Simulation summary

r²SCAN predicts that Mo16Ga5Al7B16 in Cmm2 has a ΔHf of -0.43 eV atom⁻¹.
HSE gives the cubic Ge (110)/tetragonal ZnGeAs2 (110) heterojunction (remark: not checked against measurements) an Ev(Ge) - Ev(ZnGeAs2) of 0.49 eV and an Ec(Ge) - Ec(ZnGeAs2) of 0.16 eV.
r²SCAN+rVV10 gives cubic ZnS (110) on tetragonal CuAlS2 (110), coincidence cell 3 an interfacial work of separation of 0.296 J m⁻², a minimum interfacial distance of 2.34 Å and an interfacial dipole of -0.361 eV.
B3LYP gives alpha-MnMoO4 a V/N of 14.8 Å^3/atom. In experiments on MnMoO4 (C2/m), the volume is 14.23 Å³/atom (diffraction).
r²SCAN predicts that orthorhombic Sr5LaIn6 in Cmmm, #65 has an ε1 at 633 nm of -7.9 and an imaginary dielectric function ε2(633 nm) of 18.
rVV10 gives monoclinic CdThBr6 in C2/m, #12 a ΔHf of -1.65 eV atom⁻¹.
r²SCAN gives the 119Sn Mössbauer resonance in hexagonal La5Sn3Br in P63/mcm, #193 a δIS (Sn, rel. to CaSnO3 or SnO2) of 1.87 mm/s, a tin quadrupole splitting Δ of -0.72 mm/s, an electric field gradient (EFG) Vzz at tin nuclei of 8.65 ×10²¹ V/m² and an EFG asymmetry parameter η at the Sn site of 0.01.
r²SCAN predicts that NaCa2IO6 in P21/c has an I–O nearest-neighbor distance of 1.88 Å, a Na–O nearest-neighbor distance of 2.27 Å and a Ca–O nearest-neighbor distance of 2.33 Å.
r²SCAN gives forsterite (Mg2SiO4) (for T = 300 K) a cutoff frequency for 50% of the phonon heat transport of 115 cm^-1 and a cutoff frequency for 90% of the phonon heat transport of 226 cm^-1.
r²SCAN gives tetragonal ScZn2Ge in P4/mmm, #123 a V/N of 16.3 Å^3/atom.
r²SCAN shifted to the HSE06 gap predicts that triclinic CuRuF6 in P-1, #2 has a theoretical absorption onset energy minus bandgap of 0.03 eV, an E_onset (direct absorption, α = 10/μm) of 2.60 eV, a direct absorption coefficient at 589 nm of 0.00 per μm and an ideal PCE at 0.5 μm absorber thickness (direct transitions only) of 11.4 %.
r²SCAN predicts that orthorhombic Sc3Sb2 in Pnma, #62 has a ⟨q_Bader⟩(Sc) of 1.32 e and a ⟨q_Bader⟩(Sb) of -1.99 e.
BEEF-vdW predicts that tetragonal Fe3Cu in P4/mmm, #123 (lattice fixed to that of Fe3Ir) has a N(E) within ~0.2 eV of EF of 0.833 states/eV per atom, a mean magnitude of the group velocity on the Fermi surface of 2.583 10⁵ m/s, a spin polarisation in the vicinity of the Fermi level of -59.08 % and a largest local magnetic moment (spin contribution) of 2.690 μB.
r²SCAN predicts that monoclinic Ca2[B3O4(OH)4]Cl in P21/c, #14 has an electric field gradient (EFG) Vzz at chlorine nuclei of -3.38 ×10²¹ V/m², an EFG asymmetry parameter η at the Cl site of 0.49, a modulus of the chlorine nuclear quadrupole coupling e²Qq/h of 6.68 MHz and a highest zero-field quadrupole resonance frequency of the Cl nuclei of 3.47 MHz.
r²SCAN predicts that tetragonal SrCuAs in I41md, #109 has an average electron effective mass of 0.96 m₀.
r²SCAN predicts that hexagonal V5Ge3B in P63/mcm, #193 has a 298 K rms displacement ⟨u_c²⟩^(1/2) of vanadium atoms of 0.060 Å, a root mean square atomic displacement (V, ⊥ c, 298 K) of 0.059 Å, a 298 K rms displacement ⟨u_c²⟩^(1/2) of germanium atoms of 0.065 Å, a root mean square atomic displacement (Ge, ⊥ c, 298 K) of 0.057 Å, a 298 K rms displacement ⟨u_c²⟩^(1/2) of boron atoms of 0.091 Å and a root mean square atomic displacement (B, ⊥ c, 298 K) of 0.067 Å.
r²SCAN+rVV10 gives orthorhombic Cu2GeTe3 (101) on rhombohedral Bi2Te2S (0001) a minimum interfacial distance of 2.65 Å.
r²SCAN gives the (1-10) surface of Mg6Zn7InTe7Se7 in P1 (remark: may be polar) a surface energy of 0.47 J m⁻².
a learned potential gives glassy Se63Ge37 a volumetric mass density of 4.204 g/cm^3, a number density (ρN) of 33.039 atoms/nm³ and a ⟨CN⟩ of 2.739.
r²SCAN+rVV10 gives TbTmS2Br2 in Pmm2 (remark: 4f levels left out) an E above hull of 11 meV per atom and a ρ_calc of 5.34 g/cm^3.
DFT-LDA gives rocksalt SrTe (remark: doubtful: it includes the strain energy of another functional's geometry) a ΔHf of -1.76 eV atom⁻¹.
r²SCAN predicts that Ca3Mg2Ni13 in R-3m has a closest Ni–Ni contact distance of 2.39 Å, a Mg–Ni nearest-neighbor distance of 2.79 Å and a Ca–Ni nearest-neighbor distance of 2.83 Å.
r²SCAN predicts that orthorhombic InF3 in Pnma, #62 has an incompressibility of 18 GPa.
Boltzmann transport at a constant relaxation time (r²SCAN's bands fitted to HSE06's, with spin-orbit coupling) gives triclinic PbCuAsO4 in P-1, #2 (temperature: 600, bands: hse06, doping: 19) a thermopower at 600 K for 10¹⁹ cm⁻³ hole doping within the constant scattering time approximation of 551 μV K⁻¹, a hole inertial (conductivity) effective mass at 600 K for p = 10¹⁹ cm⁻³ of 6.93 m₀, a hole Fermi-surface complexity factor (carrier density 10¹⁹ cm⁻³, T = 600 K) of 0.4, a maximum p-type power factor at 600 K (τ = 10 fs) of 8.7 μW/(cm K²), a maximum p-type power factor along the best axis at 600 K (τ = 10 fs) of 16.6 μW/(cm K²) and a peak σS² along the most favourable axis relative to σS² along the least favourable axis at equal p-type doping (600 K) of 6.1.